DFT results

r2SCAN meta-GGA predicts that La2Ir4ZnSb3 (No. 115) has a cell volume per atom of 20.9 Å3/atom. DFT (PBEsol) gives VCrCo2Si2 (No. 11) a cell volume per atom of 11.5 Å3/atom. r2SCAN meta-GGA gives Ba2FePtN (P4/mmm) (at 4 GPa) a cell volume per atom of 22.5 Å3/atom. r²SCAN+rVV10 gives ZnSn2Sb2 (No. 166) a cell volume per atom of 32.0 Å3/atom. B3LYP predicts that Cd2BO3F (No. 167) has a cell volume per atom of 21.1 Å3/atom. r2SCAN meta-GGA predicts that HfRuSi (P-62m) has a cell volume per atom of 15.5 Å3/atom. HSE06 hybrid DFT gives Cs2InAlF6 (Fm-3m) a cell volume per atom of 18.8 Å3/atom. LAK predicts that Ti6AgAu (Pm-3) has a cell volume per atom of 17.3 Å3/atom. r2SCAN meta-GGA gives La2AgZn5 (No. 63) a cell volume per atom of 20.9 Å3/atom. r2SCAN meta-GGA predicts that MnO2 (No. 162) has a cell volume per atom of 8.9 Å3/atom. Experiment gives MnO2 (P42/mnm) a volume of 9.24 Å³/atom (diffraction). r2SCAN meta-GGA predicts that Cr2N (No. 14) has a cell volume per atom of 10.5 Å3/atom. Experimentally, Cr2N (P-31m) has a volume of 9.97 Å³/atom (diffraction). rVV10 gives CsInCl3 (No. 87) a cell volume per atom of 31.8 Å3/atom. r2SCAN meta-GGA gives Y2VMoSi2C (No. 8) a cell volume per atom of 17.2 Å3/atom. r2SCAN meta-GGA gives VRu2B (No. 11) a cell volume per atom of 11.5 Å3/atom. optB88-vdW gives In4GeSb2Te (No. 121) a cell volume per atom of 35.8 Å3/atom. r2SCAN meta-GGA predicts that Gd2Ni2In (No. 65) has a cell volume per atom of 20.7 Å3/atom.